Calculated properties

crystal & space group & case & measured & functional & result \\
\hline
villiaumite (NaF) & - & - & linear thermal expansion coefficient 34.2 10⁻⁶/K (295 K, compiled room-temperature measurements), Grüneisen parameter 1.499 (rock salt, 295 K, from expansion, bulk modulus, heat capacity), heat capacity 45.4 J/(mol K) (298 K), standard entropy 51.21 J/(mol K) (298 K) & PET-OMAD-S (machine-learned potential) & average linear thermal expansion coefficient at 300 K 35.00 ppm/°C; macroscopic Grüneisen parameter at 300 K 1.621; Cp (300 K) 47.72 J/(mol K); entropy S at T = 298.15 K 52.32 J/(mol K) \\
HgTe & F-43m & - & heat capacity 53.8 J/(mol K) (300 K) & PBEsol, harmonic & upper edge of the PBEsol phonon spectrum 142 cm⁻¹; most negative phonon frequency (PBEsol, 0 if no imaginary modes) 0 cm⁻¹; lowest Γ-point optical phonon frequency (PBEsol, negative if imaginary) 109 cm⁻¹; isochoric heat capacity at T = 298 K from harmonic lattice dynamics (DFT-PBEsol) 49.0 J/(mol K); average Te vibrational frequency (PBEsol) 108 cm⁻¹; one-dimensional root mean square displacement of tellurium atoms at 298 K (PBEsol) 0.142 Å \\
LiPd2Si2 & I4/mmm & - & - & PET-OMAD, quasi-harmonic to first order, at constant pressure, on a structure that the potential relaxed and DFT didn't & heat capacity at constant pressure at 300 K by a learned potential 115.5 J/(mol K) \\
Ba3Al2As4 & Pnma & - & - & a learned potential, harmonic, on a structure that the potential relaxed and DFT didn't & first phononic band gap edge ratio from a machine-learned interatomic potential (upper/lower, 1 when there is no gap) 1.23; ZPE (MLIP) 28.3 meV per atom; S$_{vib}$ (298 K, MLIP) 342.0 J/(mol K) \\
Ge1 O6 Si2 & P2$_{1}$/c & - & - & r2SCAN, quasi-harmonic to first order, at constant pressure, with the electrons' part, if any & r2SCAN isobaric heat capacity at 300 K 141.3 J/(mol K) \\
Mo1 P2 & C2/m & - & - & PBEsol, quasi-harmonic to first order, at constant pressure, with the electrons' part, if any & isobaric heat capacity C$_{p}$ at 300 K (PBEsol) 64.5 J/(mol K) \\
Y2Cu2In & P4/mbm & - & - & a learned potential, quasi-harmonic to first order, at constant pressure, on a structure that the potential relaxed and DFT didn't & heat capacity at constant pressure at 300 K by a learned potential 123.0 J/(mol K) \\
NaScP2Se6 & P-31c & - & - & a learned potential, harmonic, on a structure that the potential relaxed and DFT didn't & first phononic band gap edge ratio from a machine-learned interatomic potential (upper/lower, 1 when there is no gap) 1.12; ZPE (MLIP) 37.5 meV per atom; S$_{vib}$ (298 K, MLIP) 327 J/(mol K) \\
La1 O2 Rb1 & R-3m & - & - & PBEsol & entropy S at T = 298.15 K 126.08 J/(mol K) \\
Mg1 Mo3 N5 Zn1 & P3m1 & - & - & a learned potential, quasi-harmonic to first order, at constant pressure, on a structure that the potential relaxed and DFT didn't & heat capacity at constant pressure at 300 K by a learned potential 182 J/(mol K) \\
Br1 K1 O3 & R3m & - & standard entropy 35.65 cal/(mol K) (298 K) & PBEsol & entropy S at T = 298.15 K 150.20 J/(mol K) \\
LiIrGa2 & Fm-3m & at 6 GPa & - & PET-OMAD-S (machine-learned potential) & lowest optical phonon frequency at Γ (imaginary shown as negative) 164.9 cm⁻¹; average linear thermal expansion coefficient at 300 K 11.29 ppm/°C; macroscopic Grüneisen parameter at 300 K 1.844; Cp (300 K) 91.88 J/(mol K); entropy S at T = 298.15 K 123.88 J/(mol K) \\
cubic BSb & - & - & - & PBEsol & average linear thermal expansion coefficient at 300 K 4.596 ppm/°C; macroscopic Grüneisen parameter at 300 K 0.850; Cp (300 K) 37.38 J/(mol K); entropy S at T = 298.15 K 41.60 J/(mol K) \\
B2 RuAl & Pm-3m & - & - & PBEsol & average linear thermal expansion coefficient at 300 K 7.910 ppm/°C; macroscopic Grüneisen parameter at 300 K 1.837; Cp (300 K) 45.88 J/(mol K); entropy S at T = 298.15 K 50.60 J/(mol K) \\
LiIO3 & P63 & - & - & PBEsol & entropy S at T = 298.15 K 108.00 J/(mol K) \\
Lu3YSn2C2 & P3m1 & - & - & PBEsol, quasi-harmonic to first order, at constant pressure, with the electrons' part, if any & isobaric heat capacity C$_{p}$ at 300 K (PBEsol) 185.6 J/(mol K) \\
CsCl-type ScIr & - & - & - & PBEsol & average linear thermal expansion coefficient at 300 K 7.357 ppm/°C; macroscopic Grüneisen parameter at 300 K 1.717; Cp (300 K) 46.90 J/(mol K); entropy S at T = 298.15 K 63.84 J/(mol K) \\
N1 Ti1 & - & - & Sommerfeld coefficient 2.5 mJ/(mol K²) (low-temperature specific heat) & PBEsol with the coupling to phonons & Sommerfeld coefficient 3.14 mJ/(mol K²) \\
hexagonal K$_{3}$Sb & - & - & - & PET-OMAD-S (machine-learned potential) & lowest optical phonon frequency at Γ (imaginary shown as negative) 35.28 cm⁻¹; average linear thermal expansion coefficient at 300 K 42.87 ppm/°C; linear thermal expansion coefficient perpendicular to the c axis at 300 K 36.45 ppm/°C; linear expansion coefficient α$_{∥c}$ at 300 K 55.69 ppm/°C; macroscopic Grüneisen parameter at 300 K 1.607; Cp (300 K) 104.40 J/(mol K) \\
Ge5C3 & P-43m & - & - & PBEsol & average linear thermal expansion coefficient at 300 K 5.045 ppm/°C; macroscopic Grüneisen parameter at 300 K 0.911; Cp (300 K) 154.40 J/(mol K); entropy S at T = 298.15 K 156.88 J/(mol K) \\
Ag1 Cs2 F6 Ga1 & C2/m & - & - & a learned potential, harmonic, at constant volume, on a structure that the potential relaxed and DFT didn't & MLIP harmonic C$_{V}$(298 K) 222 J/(mol K) \\
Ce4Ni15Al5 & Cmmm & - & - & a learned potential, harmonic, at constant volume, on a structure that the potential relaxed and DFT didn't & MLIP harmonic C$_{V}$(298 K) 554 J/(mol K) \\
ordered CaSe$_{0.75}$S$_{0.25}$ & Pm-3m & - & - & PBEsol & average linear thermal expansion coefficient at 300 K 14.73 ppm/°C; macroscopic Grüneisen parameter at 300 K 1.501; Cp (300 K) 48.18 J/(mol K); entropy S at T = 298.15 K 66.58 J/(mol K) \\
C1 Hf2 N1 & P4/mmm & - & - & PBEsol & lowest optical phonon frequency at Γ (imaginary shown as negative) 157.8 cm⁻¹; average linear thermal expansion coefficient at 300 K 5.671 ppm/°C; linear thermal expansion coefficient perpendicular to the c axis at 300 K 5.681 ppm/°C; linear expansion coefficient α$_{∥c}$ at 300 K 5.651 ppm/°C; macroscopic Grüneisen parameter at 300 K 1.721; Cp (300 K) 77.72 J/(mol K) \\